Simulation summary

AlAs (110) (F-43m) on CuAlSe2 (110) (I-42d) by hybrid DFT (HSE06) -> valence band step from CuAlSe2 to AlAs 0.24 eV
monoclinic C16H8F4N2 in C2/c, #15 by r²SCAN+rVV10 -> number of 2p electrons per fluorine atom in filled states 5.2, occupied F 2p band centre relative to the VBM -6.09 eV
PbCd3S4 in Pm, +2.25% biaxial strain in the (001) plane by LC-ωPBE -> computed VBM–CBM gap 6.18 eV
cinnabar-type HgSe, temperature: 300 K by r²SCAN+rVV10 -> grain-interior phonon thermal conductivity parallel to a at 100 nm grain size 0.51 W m-1 K-1, lattice thermal conductivity along the b axis within a single 100 nm grain 0.51 W m-1 K-1, lattice thermal conductivity along the c axis within a single 100 nm grain 0.68 W m-1 K-1
Ag2HgSiSe4 in I-42m by r²SCANh -> computed direct band gap 0.96 eV, computed E_gap with SO coupling 0.88 eV, mass density 6.13 g/cc, energy above the convex hull of competing phases 12 meV/atom
hexagonal Zr5MnSb3 in P-62m, #189, (10-11) surface, Zr-terminated, with Sb beneath by DFT (r2SCAN) -> work function 3.62 eV
W3MoSe8 in P-6m2, at 300 K by r²SCAN+rVV10 -> a-axis phonon thermal conductivity κ_ph 56 W m-1 K-1, κ_lat (b axis) 56 W m-1 K-1, phonon thermal conductivity parallel to c 1.2 W m-1 K-1
orthorhombic CaCo3O6 in Cmcm, #63 by DFT (r2SCAN) -> E_form -1.74 eV atom⁻¹
alpha-Si3N4 in P31c, interstitial Cr, in the growth that favours it most by r²SCAN with HSE06 band edges (remark: further charges may be stable) -> formation energy at the VBM for charge state +3 -2.44 eV, formation energy at the VBM for charge state +2 -2.37 eV, formation energy at the VBM for charge state +1 -0.31 eV, formation energy at the VBM for charge state 0 5.12 eV, formation energy at the VBM for charge state -1 10.55 eV, formation energy at the VBM for charge state -2 15.76 eV
tetragonal BiCuOTe in P4/nmm, #129 by r²SCAN shifted to the HSE06 gap -> n_∞ 3.83, electronic dielectric constant 14.7, n at 589 nm 4.14, static electronic birefringence 0.147, birefringence (λ = 589 nm) 0.163, photon energy hν at the 1 per micron onset of direct absorption 0.90 eV
mückeite (BiCuNiS3) by r²SCAN shifted to the HSE06 gap -> computed offset of the absorption onset above the band gap 0.11 eV, photon energy hν at the 10 per micron onset of direct absorption 1.69 eV, coefficient of direct absorption for 589 nm light 40 per μm, theoretical maximum power conversion efficiency of a 0.5 μm thick solar cell from direct absorption 29.3 %
Sc2In8O11 in I4/m, (130) surface by DFT (r2SCAN) -> surface energy 0.92 J/m²
hexagonal Y3Ni13B2 in P6/mmm, #191 by DFT (r2SCAN) -> elastic modulus c11 275 GPa, elastic modulus c12 110 GPa, elastic modulus c13 110 GPa, elastic modulus c33 321 GPa, elastic modulus c44 76.1 GPa
monoclinic Ba2LaNbO6 in C2/m, #12, +1% axial strain in the [100] direction by DFT (PBEsol) -> volume 15.9 Å^3/atom; vs experimental value: unstrained Ba2LaNbO6 (C2/m): volume 15.61 Å³/atom (300 K, diffraction)
rhombohedral ordered PbS0.5Te0.5 in R3m, #160, (11-20) surface, 6.4 Å thin film by HISS (remark: doubtful: it includes the strain energy of another functional's geometry) -> surface energy 0.27 J/m²
tetragonal Al3NAs2 in I-4m2, #119, +1.5% (001) biaxial strain by evGW0@r²SCAN -> computed direct band gap 1.460 eV